First-principles data

crystal & space group & case & method & remark & average volume per atom [Å³/atom] & expt. \\
\hline
Mn₂NbB₄ & #71 & - & PET-OMat-S (machine-learned potential) & - & 8.9 & - \\
Sr₂TaNbF₁₄ & #6 & (001)-plane biaxial strain: -1.5% & PET-OMAD-S+D3(BJ) (machine-learned potential) & - & 12.6 & - \\
SrLaEuNbO6 & P-1 & - & r²SCAN & - & 14.9 & - \\
Cu₂SiSe₃ & #8 & Cm ordered phase, 50% dissimilar pairs & optB86b-vdW & - & 21.3 & - \\
Ag₄Mg₂F₉ & #15 & - & r²SCAN & - & 13.9 & - \\
K₄LiCu₃F₁₂ & #229 & - & r²SCAN & - & 12.7 & - \\
Ta₂Fe₃Ga & #194 & - & r²SCAN & - & 13.7 & - \\
Ni3PdPt4Pb4 & Cm & - & SevenNet-l3i5 (machine-learned potential) & - & 18.4 & - \\
Na₃SmBr₆ & #148 & - & r²SCAN+rVV10 & - & 31.0 & - \\
La₂Ru₇B₈ & #84 & - & r²SCAN & - & 12.4 & - \\
Mg3In4Sn & C2/m & - & r²SCAN & - & 23.8 & - \\
CrMo3C2N2 & P-6m2 & - & r²SCAN & - & 9.7 & - \\
Ta₅Mo₂ & #12 & - & r²SCAN & - & 17.3 & - \\
Ir₂VAl & #225 & - & r²SCAN & - & 14.0 & - \\
YScO3 & Pnma & -3% uniaxial strain along [001] & PET-OMAD-S (machine-learned potential) & - & 11.9 & - \\
Sr₂LaTaO₆ & #148 & - & GGA-PBEsol & - & 15.1 & - \\
Ti₄IrSb₂ & #140 & - & r²SCAN & - & 19.6 & - \\
MnRh₂Pb₄ & #123 & - & HSE & not the ground state & 21.8 & - \\
Mo₃In & #223 & - & WC & - & 16.5 & - \\
MnNi₅Ga₄ & #123 & pressurized to 5 GPa & SOGGA & - & 11.4 & - \\
Y3Ta2N5O2 & I4/mmm & - & MACE-MPA-0 (machine-learned potential) & - & 13.5 & - \\
Dy₂PdGa₃ & #8 & - & r²SCAN & - & 19.7 & - \\
K2SmMoO4(PO4) & Ibca & - & r²SCAN & - & 16.4 & volume 16.41 Å³/atom (298 K, diffraction) \\
Ag3V4S8 & Cm & - & r²SCAN & - & 18.7 & - \\